Computed values

According to r2SCAN meta-GGA, orthorhombic HfRhSi (space group Pnma) has a V/N of 15.6 A^3/atom.
According to r2SCAN meta-GGA, Hf3TiZn8 (space group P3m1) has a V/N of 15.8 A^3/atom.
According to HSE06 hybrid DFT, orthorhombic copper aluminum oxide (space group Pna2_1) has a V/N of 11.1 A^3/atom. Measurements on CuAlO2 (R-3m) find a volume of 10.04 Å³/atom (diffraction).
At the r2SCAN meta-GGA level, SrNi3Ge2 (space group C2/m) shows a V/N of 16.5 A^3/atom.
At the r2SCAN meta-GGA level, hexagonal Ba2Ga3Si (space group P6/mmm) shows a V/N of 27.8 A^3/atom.
At the r2SCAN meta-GGA level, hexagonal La3NiFeS7 (space group P6_3) shows a V/N of 22.5 A^3/atom.
According to r2SCAN meta-GGA, orthorhombic Ni2AuAgIn2 (space group Amm2) has a V/N of 18.2 A^3/atom.
According to DFT (PBEsol), monoclinic AuZnGaSe3 (space group Cm) has a V/N of 23.6 A^3/atom.